DFT results

Calculations on Fᵢ in F4 Pt1 [Fdd2, no. 43] (at the chemical potential limit most favorable to the defect) with r2SCAN with HSE06 band edges yield a defect formation energy with EF halfway between the VBM and CBM of 2.08 eV.
With r2SCAN+U, we obtain for Al2 Mn1 O4 [Imma, no. 74] a magnetic moment per atom of 0.00 Bohr magnetons per atom.
With DFT (LDA), we obtain for C₇H₆As₂ [P2₁, no. 4] (keeping the C₇H₆P₂ lattice) (remark: doubtful) a hole eff. mass (directional harmonic avg.) of 2.087 m₀.
Calculations on Fm-3m ZrC(100) on P-4m2 Ga2AsP(100) [zincblende (110)] with r2SCAN+rVV10 (remark: this method failed a lab check: work of separation) yield a work of separation of 1.21 J m⁻².
With r2SCAN+rVV10, we obtain for K1 Li1 Te3 Th1 [Cmcm, no. 63] a calculated minimum direct band gap with spin-orbit coupling of 1.90 eV.
With r2SCAN with HSE06 band edges, we obtain for N on O's site in Si2ON2 [Cmc21] a ZPL (e⁻ capture at q = 0) of 4.39 eV, a relaxation energy for electron capture in charge state 0 of 1.08 eV, a mean phonon energy Eph for capture of an electron by the 0 charge state of 92 meV, a Huang–Rhys factor (lower bound) for electron capture in the 0 charge state of 11.8 and a classical barrier for nonradiative electron capture in the 0 charge state of 2.53 eV.
Calculations on Ge2 Se3 Si1 Y6 [C2/m, no. 12] with r2SCAN+rVV10 yield a C11 of 163 GPa, a C12 of 27.0 GPa, a C13 of 27.7 GPa, a C22 of 129 GPa, a C23 of 60.2 GPa and a C33 of 130 GPa.
Calculations on Cd2Zn3S4Se [Imm2] with rMS-RPBEl yield an electron effective mass m* of 0.16 m₀.
Calculations on Sc2FeCo3 [P63/mmc] with DFT-r2SCAN yield a theoretical density of 6.37 g cm⁻³.
With DFT-r2SCAN, we obtain for B6 Os8 Y3 [Fmmm, no. 69] an average volume per atom of 13.6 Å3/atom.
With DFT-HSE06, we obtain for V_O in Al6 O11 Sr2 [Pnnm, no. 58] (Wyckoff site 8h, x = 0.15, y = 0.95, z = 0.16) (remark: further charges may be stable) a ZPL position for hole capture by a center of charge +1 of 3.24 eV, a lattice reorganization energy λ (h⁺ capture, initial q = +1) of 2.00 eV, an average phonon energy for hole capture in charge state +1 of 62 meV, a classical energy barrier for hole capture by multiphonon emission at charge +1 of 0.19 eV, a PL peak position for radiative hole capture by the +1 charge state of 1.24 eV and a PL band width W(300 K) for hole capture by the +1 state of 0.91 eV.
With r2SCAN+U and HSE06, we obtain for Ca1 F5 Ni1 [C2/c, no. 15] a total (electronic + ionic) dielectric constant of 5.3.
With GW (G₀W₀@r2SCAN), we obtain for F6 In1 Li1 Rb2 [Fm3̄m, no. 225] a calculated widest gap in the density of states around EF of 9.627 eV and a calculated energy gap between occupied and unoccupied states of 9.627 eV.
With DFT-r2SCAN, we obtain for As1 Co1 Pd1 [P4/nmm, no. 129] a 589 nm reflectivity of 49.87 %, an extinction coefficient at 589 nm of 2.808, a RI at 193 nm of 1.960 and an extinction coefficient at 193 nm of 1.782.
Calculations on In1 Mo2 O8 Tl1 [P3̄m1, no. 164] with TASK yield a calculated energy gap of 5.26 eV.
As measured, NbCrN (P4/nmm) has a volume of 11.36 Å³/atom (diffraction). Calculations on Z phase (NbCrN) with SOGGA yield an average volume per atom of 10.8 Å3/atom.